indium titanate (Pnma) | HSE06 | calculated smallest valence-to-conduction band separation at the same k-point 3.77 eV | calculated band gap including spin-orbit coupling 3.74 eV | ρ 6.28 g/cm^3 | decomposition energy (negative if stable) 9 meV/atom; vs measured: density 6.25 g/cm³ (measured density)
bismuth magnesium vanadium oxide BiMg2VO6 (Cmcm) | HSE06 | calculated smallest valence-to-conduction band separation at the same k-point 4.69 eV | calculated band gap including spin-orbit coupling 4.34 eV | calculated lowest direct bandgap including spin-orbit interaction 4.35 eV
Th2NBr3 (C2/m) | HSE06 | calculated smallest valence-to-conduction band separation at the same k-point 0.85 eV | calculated band gap including spin-orbit coupling 0.74 eV
barium ruthenium zinc hydride BaRuZnH6 (P312) | HSE06 | calculated smallest valence-to-conduction band separation at the same k-point 2.35 eV | calculated band gap including spin-orbit coupling 1.98 eV
galena (lead sulfide) | HSE06 | calculated smallest valence-to-conduction band separation at the same k-point 0.80 eV | calculated band gap including spin-orbit coupling 0.30 eV; vs measured: smallest direct gap 0.41 eV (rocksalt, 300 K, direct), band gap 0.4 eV (bulk)
lanthanum actinium plutonium oxide La2AcPuO8 (P2/m) | HSE06 | calculated smallest valence-to-conduction band separation at the same k-point 2.10 eV
cesium molybdenum fluoride Cs2MoF7 (C2/c) | HSE06 | calculated smallest valence-to-conduction band separation at the same k-point 2.35 eV
lead bismuth niobate (Cmc21) | HSE06 | calculated smallest valence-to-conduction band separation at the same k-point 3.86 eV | calculated band gap including spin-orbit coupling 3.31 eV | calculated lowest direct bandgap including spin-orbit interaction 3.77 eV; vs measured: optical gap 2.88 eV (at an unstated temperature, by diffuse reflectance, on a powder)